Within r2SCAN meta-GGA, Cm$_{4}$TiO$_{4}$Se$_{4}$ (space group C2/m) is found to have a formation energy from the elements of -2.8 eV/atom. Within r2SCAN+rVV10 with HSE06 band edges, the point defect Se$_{i}$ in BeCd$_{4}$Se$_{5}$ (space group I$\bar{4}$) is found to have a (2+/+) CTL above the VBM of 0.20 eV, a (2+/+) CTL below the CBM of 1.78 eV, a (+/0) CTL above the VBM of 0.47 eV and a (+/0) CTL below the CBM of 1.50 eV. Within r2SCAN meta-GGA, BaCaMgSbP (space group Cmc21) (remark: signs depend on the cell's orientation) is found to have a second-harmonic generation coefficient d33 of -34.5 pm/V, a second-harmonic generation coefficient d31 of 1.88 pm/V and a second-harmonic generation coefficient d32 of 1.24 pm/V. P63/mmc MnAs(10-10) on Pnnm PtO2(010) was studied in r2SCAN+rVV10 (remark: this method failed a lab check: work of separation), where its ideal work of separation equals 2.80 J/m2. Within r2SCAN meta-GGA, LaMoN$_{3}$ (space group P4mm) is found to have a reflectance (λ = 450 nm) of 39 %, a reflectance (λ = 550 nm) of 34 %, a reflectance (λ = 633 nm) of 31 % and a reflectance (λ = 650 nm) of 31 %. Br$_{2}$CuS$_{6}$ (space group P$\bar{1}$) was studied in r2SCAN+rVV10 shifted to the HSE06 gap, where its real part of the refractive index at 589 nm with the electric field 8° off the a axis equals 2.24, its refractive index at 589 nm in a direction 17° from the b axis equals 2.60 and its RI at 589 nm (41° from the c axis) equals 3.00. Co$_{6}$NiPd (space group Fm$\bar{3}$m) (double counting: fixed, bands: r2scan, kelvin: 600) was studied in r2SCAN+DMFT at 600 K with a fixed double counting, where its magnetic-ion contribution to the states at the poorer edge of the DMFT gap (0 if there is no gap or a wide band sets it) equals 0.00 %. HfNi$_{2}$Pd$_{2}$Sb$_{4}$Zr$_{2}$ (space group Pm) was studied in r2SCAN meta-GGA, where its theoretical band gap E$_{g}$ equals 0.0 eV. The point defect v$_{Si}$ in BaP$_{10}$Si$_{7}$ (space group P1) (site 1a at 0.49 0.64 0.52) was studied in r2SCAN with HSE06 band edges (remark: further charges may be stable), where its ZPL for capture of a valence-band hole (initial charge state -2) equals 0.85 eV, its Franck–Condon relaxation energy on hole trapping by the -2 charge state equals 0.20 eV, its mean phonon energy of the q → q + 1 hole-capture transition with q = -2 equals 35 meV, its S (Huang–Rhys, lower bound) for h⁺ capture at q = -2 equals 5.8, its classical barrier ΔE$_{b}$ for non-radiative hole capture in the -2 charge state equals 0.52 eV and its vertical emission energy for radiative hole capture by the -2 state equals 0.65 eV. Au$_{5}$Ni$_{4}$ (space group I4/mmm) was studied in SevenNet-0 (machine-learned potential) (remark: doubtful: it relaxed to a cell whose proportions differ from the given one's by over 8%), where its min. optical phonon freq. at Γ (imag. as negative) equals 34.76 cm-1. tetragonal HgCdAgBSe4 (space group I-4) (+3% strain along [100], no Poisson relaxation) was studied in evGW0@r2SCAN, where its theoretical smallest direct gap equals 0.581 eV. K2CaNpTe4 (space group P2/m) was studied in r2SCAN+rVV10, where its splitting between the top valence band and the next same-spin band equals 0.04 eV. Within optB88-vdW, Bi$_{4}$Pb$_{7}$Se$_{13}$ (space group C2/m) is found to have an average volume per atom of 30 Å3/atom. In the lab, Bi4Pb7Se13 (C2/m) shows a volume of 28.43 Å³/atom (100 K, diffraction). FrLuSe2 (space group R-3m) was studied in r2SCAN+rVV10, where its V$_{zz}$(Fr) equals -42.0 ×10²¹ V/m², its electric field gradient asymmetry η at the francium nucleus equals 0.00, its V$_{zz}$(Lu) equals 3.19 ×10²¹ V/m², its electric field gradient asymmetry η at the lutetium nucleus equals 0.00, its Lu quadrupolar coupling constant C$_{Q}$ (absolute value) equals 269 MHz and its Lu NQR frequency ν$_{NQR}$ (highest line) equals 57.6 MHz. Within r2SCAN meta-GGA, AgMg$_{5}$ (space group R32) is found to have a 400–700 nm absorption cross section per volume of a sphere in water in the small-particle limit of 5.3 μm²/μm³ and a 700–1350 nm absorption cross section per volume of a sphere in water in the small-particle limit of 1.8 μm²/μm³. BrI$_{2}$K$_{3}$ (space group P$\bar{3}$m1) was studied in r2SCAN+SOC, where its VB spin splitting equals 0.00 meV, its VB spin-splitting coefficient α equals 0.00 eV Å, its conduction band spin-splitting energy equals 0.00 meV and its spin-splitting parameter α of the conduction band equals 0.00 eV Å. Within DFT-LDA, FePtSi$_{2}$ (space group P4/mmm) is found to have a density of states within about 0.2 eV of the Fermi energy of 0.441 states/eV per atom, an average v$_{F}$ of 5.608 10⁵ m/s, a spin polarisation of the electronic states near the Fermi level of 7.49 % and a maximum site-projected spin moment of 1.290 Bohr magnetons. AcBaCrO$_{4}$ (space group I4mm) was studied in r2SCAN+U shifted to the HSE06 gap, where its long-wavelength refractive index equals 2.09, its ε$_{∞}$ equals 4.37, its refractive index at a wavelength of 589 nm equals 2.14, its birefringence in the long-wavelength limit equals 0.041, its Δn(589 nm) equals 0.045 and its Abbe number V$_{d}$ equals 33. Within r2SCAN meta-GGA, CrCu$_{2}$Pd$_{6}$ (space group C2/m) is found to have an electron occupation of the 3d subshell per chromium atom of 4.8, an occupied Cr 3d band centre relative to E$_{F}$ of -1.92 eV, an electron occupation of the 4d subshell per palladium atom of 9.3, an occupied Pd 4d band centre relative to E$_{F}$ of -2.73 eV, an electron occupation of the 3d subshell per copper atom of 9.8 and an occupied Cu 3d band centre relative to E$_{F}$ of -2.15 eV. Ba$_{2}$Mn$_{2}$S$_{5}$ (space group C2/m) was studied in r2SCAN meta-GGA, where its elastic constant C$_{44}$ equals 26.7 GPa, its elastic constant C$_{55}$ equals 34.0 GPa, its elastic constant C$_{66}$ equals 23.9 GPa, its elastic constant C$_{15}$ equals 0.2 GPa, its elastic constant C$_{25}$ equals 0.5 GPa and its elastic constant C$_{35}$ equals 10.0 GPa. Within HISS, a 2D sheet of tetragonal H$_{4}$IN (1 layer) is found to have a theoretical band gap E$_{g}$ of 5.8 eV. The point defect P$_{O}$ in Ca$_{2}$Nb$_{2}$O$_{7}$ (space group P2$_{1}$) was studied in r2SCAN, against HSE06's band edges, where its photon energy ħω_max at the maximum of the defect emission band equals 2.37 eV and its classical capture barrier height in the configuration coordinate diagram equals 1.54 eV. Al$_{2}$CaPt$_{7}$Sr$_{2}$ (space group R$\bar{3}$m) was studied in r2SCAN meta-GGA, where its Re(ε) at 633 nm equals -4.5 and its imaginary part of the dielectric constant at a wavelength of 633 nm equals 17. Within r2SCAN meta-GGA, Ga$_{2}$N$_{3}$Ti$_{5}$ (space group R$\bar{3}$m) is found to have a bulk modulus B$_{0}$ of 185 GPa.